Simulation summary

With r2SCAN+rVV10, we obtain for Rb4Pt2AsP (space group Amm2) a field gradient Vzz (As) of 2.31 ×10²¹ V/m², a field gradient's asymmetry (As) of 0.06, a quadrupole coupling size (As) of 17.4 MHz, a highest NQR line (As) of 8.69 MHz, a field gradient Vzz (P) of 4.80 ×10²¹ V/m² and a field gradient's asymmetry (P) of 0.30.

With r2SCAN meta-GGA, we obtain for Ti3TaIr2 (space group P4/mmm) a field gradient Vzz (Ta) of 27.8 ×10²¹ V/m², a field gradient's asymmetry (Ta) of 0.00, a quadrupole coupling size (Ta) of 2135 MHz and a highest NQR line (Ta) of 457 MHz.

Calculations on EuNbF6 (space group R-3m) with r2SCAN meta-GGA yield a field gradient Vzz (Eu) of 0.161 ×10²¹ V/m², a field gradient's asymmetry (Eu) of 0.00, a quadrupole coupling size (Eu) of 3.52 MHz, a highest NQR line (Eu) of 1.06 MHz, a field gradient Vzz (Nb) of -11.9 ×10²¹ V/m² and a field gradient's asymmetry (Nb) of 0.00.

Calculations on BiVO4 (space group C2) with r2SCAN meta-GGA yield a field gradient Vzz (Bi) of -37.0 ×10²¹ V/m², a field gradient's asymmetry (Bi) of 0.38, a quadrupole coupling size (Bi) of 377 MHz, a highest NQR line (Bi) of 62.2 MHz, a field gradient Vzz (V) of -1.44 ×10²¹ V/m² and a field gradient's asymmetry (V) of 0.02. In experiments on BiVO4 (C2/c), the field gradient asymmetry is 0.38 (for V, by solid-state ⁵¹V NMR, on a polycrystal).

With r2SCAN+rVV10, we obtain for La3AgSnSe7 (space group P6_3) a field gradient Vzz (Ag) of 15.2 ×10²¹ V/m², a field gradient's asymmetry (Ag) of 0.00, a field gradient Vzz (La) of -5.75 ×10²¹ V/m², a field gradient's asymmetry (La) of 0.98, a quadrupole coupling size (La) of 28.7 MHz and a highest NQR line (La) of 5.50 MHz.

With r2SCAN+rVV10, we obtain for PbPmInBr6 (space group P-31c) a field gradient Vzz (Br) of -11.3 ×10²¹ V/m², a field gradient's asymmetry (Br) of 0.49, a quadrupole coupling size (Br) of 84.5 MHz and a highest NQR line (Br) of 43.9 MHz.

With r2SCAN meta-GGA, we obtain for Y2HfNi9 (space group R-3m) a field gradient Vzz (Y) of -1.43 ×10²¹ V/m², a field gradient's asymmetry (Y) of 0.00, a field gradient Vzz (Hf) of 20.0 ×10²¹ V/m², a field gradient's asymmetry (Hf) of 0.00, a quadrupole coupling size (Hf) of 1633 MHz and a highest NQR line (Hf) of 350 MHz.

Calculations on C6H12BO4N2Br (space group P1) with r2SCAN+rVV10 yield a field gradient Vzz (B) of -1.26 ×10²¹ V/m², a field gradient's asymmetry (B) of 0.45, a quadrupole coupling size (B) of 1.24 MHz, a highest NQR line (B) of 0.639 MHz, a field gradient Vzz (Br) of -3.64 ×10²¹ V/m² and a field gradient's asymmetry (Br) of 0.85.

With r2SCAN meta-GGA, we obtain for MgRh4CuGa2 (space group P4/mmm) a field gradient Vzz (Cu) of 0.38 ×10²¹ V/m², a field gradient's asymmetry (Cu) of 0.00, a quadrupole coupling size (Cu) of 2.04 MHz and a highest NQR line (Cu) of 1.02 MHz.

With r2SCAN meta-GGA, we obtain for Cu2InF8 (space group I422) a field gradient Vzz (Cu) of -20.2 ×10²¹ V/m², a field gradient's asymmetry (Cu) of 0.03, a quadrupole coupling size (Cu) of 107 MHz, a highest NQR line (Cu) of 53.6 MHz, a field gradient Vzz (In) of 2.62 ×10²¹ V/m² and a field gradient's asymmetry (In) of 0.00.

Calculations on Ba2N (space group P-3m1) with r2SCAN+rVV10 yield a field gradient Vzz (Ba) of -8.45 ×10²¹ V/m², a field gradient's asymmetry (Ba) of 0.00, a quadrupole coupling size (Ba) of 48.2 MHz, a highest NQR line (Ba) of 24.1 MHz, a field gradient Vzz (N) of 0.36 ×10²¹ V/m² and a field gradient's asymmetry (N) of 0.00.

With r2SCAN+rVV10, we obtain for La3GaBr3 (space group Pm-3m) a field gradient Vzz (La) of -17.6 ×10²¹ V/m², a field gradient's asymmetry (La) of 0.00, a quadrupole coupling size (La) of 87.6 MHz, a highest NQR line (La) of 18.8 MHz, a field gradient Vzz (Ga) of 0.00 ×10²¹ V/m² and a field gradient Vzz (Br) of -5.84 ×10²¹ V/m².

Calculations on Cs3La2PuTe6 (space group C2/m) with r2SCAN+rVV10 yield a field gradient Vzz (La) of 2.50 ×10²¹ V/m², a field gradient's asymmetry (La) of 0.04, a quadrupole coupling size (La) of 12.4 MHz and a highest NQR line (La) of 2.67 MHz.

With r2SCAN+rVV10, we obtain for GaTiSe3 (space group Pnma) a field gradient Vzz (Ga) of 4.03 ×10²¹ V/m², a field gradient's asymmetry (Ga) of 0.31, a quadrupole coupling size (Ga) of 16.7 MHz, a highest NQR line (Ga) of 8.46 MHz, a field gradient Vzz (Ti) of -3.17 ×10²¹ V/m² and a field gradient's asymmetry (Ti) of 0.59.

With r2SCAN meta-GGA, we obtain for Y3Mg3CuZnGa (space group P-6) a field gradient Vzz (Cu) of 0.29 ×10²¹ V/m², a field gradient's asymmetry (Cu) of 0.00, a quadrupole coupling size (Cu) of 1.54 MHz, a highest NQR line (Cu) of 0.768 MHz, a field gradient Vzz (Zn) of -1.29 ×10²¹ V/m² and a field gradient's asymmetry (Zn) of 0.00.

With r2SCAN meta-GGA, we obtain for LiRuF6 (space group R-3) a field gradient Vzz (Li) of -0.016 ×10²¹ V/m², a field gradient's asymmetry (Li) of 0.00, a quadrupole coupling size (Li) of 0.016 MHz, a highest NQR line (Li) of 0.008 MHz, a field gradient Vzz (Ru) of -0.40 ×10²¹ V/m² and a field gradient's asymmetry (Ru) of 0.11.